1. Rb3InSi5O12(OH)2 in Cc: DFT (r2SCAN) average volume per atom 14.3 Å³ per atom; vs observed: volume 14.25 Å³/atom (298 K, diffraction)
2. SrCaSc4O8 in F-43m, cubic: hybrid DFT (HSE06) average volume per atom 13.7 Å³ per atom
3. In2Al2GeTe4 in C2, monoclinic: r2SCAN+rVV10 average volume per atom 31.7 Å³ per atom
4. Ba2CuMoO6 in I4/mmm, tetragonal: r2SCAN+U average volume per atom 13.4 Å³ per atom
5. RuOF3 in P212121: DFT (r2SCAN) average volume per atom 12.1 Å³ per atom
6. ThPd6Hg in P4/mmm, tetragonal: DFT (r2SCAN) average volume per atom 17.3 Å³ per atom
7. Ti3RhN in Pm-3m: DFT (r2SCAN) average volume per atom 13.5 Å³ per atom
8. Al2PuBr8 in C2/c, monoclinic: r2SCAN+rVV10 average volume per atom 33.4 Å³ per atom
9. ScAlTa2O8 in Imm2, orthorhombic: PET-OMat-S (machine-learned potential) average volume per atom 11.4 Å³ per atom
10. HfSnWSe6 in P2, monoclinic: r2SCAN+rVV10 average volume per atom 26.6 Å³ per atom
11. Sc2CuAgSe4 in Cm, at 3 GPa: DFT-PBEsol average volume per atom 20.2 Å³ per atom
12. InBiPo in Pnma: r2SCAN+rVV10 average volume per atom 36.0 Å³ per atom